| compound | space group | system | theory | result | measured |
|---|---|---|---|---|---|
| AgTi4S8 | R-3m | - | r2SCAN | small-sphere absorption in water over the 400–700 nm range 14 μm²/μm³; small-sphere absorption in water over the 700–1350 nm range 4.3 μm²/μm³ | - |
| Li2CaGeO4 | I-42m | Ge on Li's site | r2SCAN with HSE06 band edges | 300 K emission peak width (FWHM) for capture of a CBM electron by the +2 charge state 0.78 eV | - |
| Hg3Bi2I2 | P-1 | - | r2SCAN+D3(BJ) | lowest ω_opt(Γ) (< 0 if imaginary) 13.25 cm-1 | - |
| CaBi4S7 | C2/m | (20-3) surface | r2SCAN+rVV10 | specific surface energy 0.5 J m⁻² | - |
| Pb2CdS2Se | Imm2 | applied [001]–[100] shear of +0.75% | TASK | computed smallest direct gap 2.078 eV | - |
| C54 TiGe2 | Fddd | - | r2SCAN+rVV10 | DOS within ~0.2 eV of EF 0.331 states/eV per atom | - |
| Cd0.745Zn0.255S | F-43m | random substitutional alloy | r2SCAN | mean atomic volume 24 A^3/atom | - |
| trigonal Ge2Sb2Te5 (0001)/TiO2 (101) (I41/amd) interface | - | - | r2SCAN+rVV10 with HSE06 band edges | VBO (Ge2Sb2Te5 relative to TiO2) 3.27 eV; CBO (Ge2Sb2Te5 relative to TiO2) 0.01 eV | - |
| BeGeP2 | I-42d | - | HSE06 | computed minimum vertical gap between the valence and conduction bands 1.93 eV | - |
| CF4 | C2/c | P = 4 GPa | PET-OMAD-S+D3(BJ) (machine-learned potential) | mean atomic volume 10 A^3/atom | CF4 (C2/c) at ambient pressure: volume 13.28 Å³/atom (diffraction) |
| CaAgCu2Ni2 | Imm2 | - | r2SCAN | DOS within ~0.4 eV of EF 0.723 states/eV per atom; Hill shear modulus 51.46 GPa; E_Hill 134.5 GPa; formation energy referenced to the F-43m phases of CaAgCu4 and CaAgNi4 -6.273 meV/atom; Poisson's ratio (Hill) 0.306; longitudinal sound velocity vl (polycrystalline) 4.929 km/s | - |
| 1T-PtS2 | P-3m1 | Mn_Pt center | r2SCAN+rVV10 with HSE06 band edges | ZPL energy for hole capture by the -1 charge state 0.90 eV; relaxation energy E_rel (hole capture, initial charge -1) 0.12 eV; avg. phonon energy (h⁺ capture at q = -1) 32 meV; PL band maximum ħω_max for radiative capture of a VBM hole in charge state -1 0.78 eV | - |
| MgHgSe2 (11-20) surface | R3m | top layer MgHgSe2, then MgHgSe2, from the bulk band edges | r2SCAN+rVV10 | valence band maximum below the vacuum level 5.7 eV | - |
| BaSrO2 | P4/mmm | - | HSE06 | elastic constant C33 146.7 GPa; elastic constant C44 45.02 GPa; Poisson's ratio (Hill) 0.266; longitudinal sound velocity vl (polycrystalline) 5.090 km/s; speed of sound (shear waves, polycrystal) 2.875 km/s; elastic-constant Debye temperature TD 355.1 K | - |
| Zr4CdGa | I422 | uniaxially strained by -1% along [110] | PBEsol | mean atomic volume 21 A^3/atom | - |
| NOClF4 | I4cm | - | HSE06+BSE | lowest direct exciton binding energy 1.347 eV; first bright exciton energy EX 2.298 eV | - |
| CeAcB12 | P4/mmm | - | r2SCAN | computed band-gap energy 0.0 eV | - |
| A15 Mo3Ga | Pm-3n | - | r2SCAN | Mo–Mo nearest-neighbor distance 2.47 Å; Mo–Ga nearest-neighbor distance 2.76 Å | - |
| SrZnGa3 | I4mm | - | r2SCAN | reflectivity (450 nm) 54 %; reflectivity (550 nm) 58 %; reflectivity (633 nm) 62 %; reflectivity (650 nm) 62 % | - |
| AgIn5Se8 | P-42m | Sn_In center, lattice site 4m, reduced coordinates (0, 0.5, 0.25) | r2SCAN+rVV10 with HSE06 band edges | (0/+) CTL above the VBM 1.14 eV; donor ionization energy (0/+) 0.04 eV | - |
| CsBa2SnS4 | Cmcm | - | r2SCAN+rVV10 | interband imaginary permittivity ε″ at 3 eV 0.66; interband imaginary permittivity ε″ at 5 eV 4.7 | - |
| Hg2GeO4 (100) surface | Fddd | top layer 2 O, then Hg2Ge | r2SCAN | perpendicular relaxation of the outermost oxygen atoms away from the slab's central plane 0.59 Å | - |
| K4SnBr6 | R-3c | - | r2SCAN+rVV10 | computed min. direct gap (incl. SOC) 3.42 eV | - |
| PdSnSe2 | Imma | - | r2SCAN+rVV10 | mean atomic volume 24 A^3/atom | - |